{"formula": "tetragonal Ti3P", "sg": "I-4", "xc": "PBEsol+DMFT", "γ [mJ/(mol K²)]": 8.776}
{"formula": "cubic MoAl12", "sg": "Im-3", "xc": "PBEsol+DMFT", "γ [mJ/(mol K²)]": 8.27}
{"formula": "cubic perovskite BaMoO3", "sg": "Pm-3m", "case": "(001) in-plane biaxial strain of +3.6%", "xc": "PBEsol+DMFT", "γ [mJ/(mol K²)]": 10.720}
{"formula": "Fe2In3", "sg": "P-3m1", "case": "-1% biaxial strain in the (0001) plane", "xc": "PBEsol+DMFT", "γ [mJ/(mol K²)]": 112.85}
{"formula": "cubic V", "sg": "Im-3m", "xc": "PBEsol+DMFT", "γ [mJ/(mol K²)]": 5.573, "observed": "Sommerfeld coefficient 9.2 mJ/(mol K²) (bcc, specific heat)"}
{"formula": "tetragonal Pt2PdCu3", "sg": "P4/mmm", "xc": "PBEsol+DMFT", "γ [mJ/(mol K²)]": 10.812}
{"formula": "hexagonal Y3PdIn5", "sg": "P-62m", "xc": "PBEsol+DMFT", "γ [mJ/(mol K²)]": 7.272}
{"formula": "hexagonal Mn3Si", "sg": "P63/mmc", "xc": "PBEsol+DMFT", "remark": "not the ground state", "γ [mJ/(mol K²)]": 49.00, "observed": "Mn3Si (Fm-3m): Sommerfeld coefficient 68.8 mJ/(mol K²) (roughly, at low temperatures, from the heat capacity, on a polycrystal)"}
{"formula": "tetragonal La2NiAl4Ge2", "sg": "I4/mmm", "xc": "PBEsol+DMFT", "γ [mJ/(mol K²)]": 8.523}
{"formula": "Mn3Rh", "case": "(111)-oriented film, thickness ≈ 8 Å", "xc": "PBEsol+DMFT", "γ [mJ/(mol K²)]": 28.316}
{"formula": "cubic Ta4Co3Ru5Al4", "sg": "P-43m", "xc": "PBEsol+DMFT", "γ [mJ/(mol K²)]": 52.02}
{"formula": "V2ReCuAs2", "sg": "Imma", "xc": "PBEsol+DMFT", "γ [mJ/(mol K²)]": 9.330}
{"formula": "cubic CrIr3", "sg": "Pm-3m", "case": "uniaxial [111] strain of +3%, laterally clamped", "xc": "PBEsol+DMFT", "γ [mJ/(mol K²)]": 20.296}
{"formula": "triclinic TaNbIr4", "sg": "P1", "xc": "PBEsol+DMFT", "γ [mJ/(mol K²)]": 10.158}
{"formula": "tetragonal Hf3FeRh2", "sg": "P4/mmm", "case": "(001) in-plane biaxial strain of -1.2%", "xc": "PBEsol+DMFT", "γ [mJ/(mol K²)]": 19.950}
{"formula": "trigonal V3Se2Te4", "sg": "P3m1", "xc": "PBEsol+DMFT", "γ [mJ/(mol K²)]": 56.160}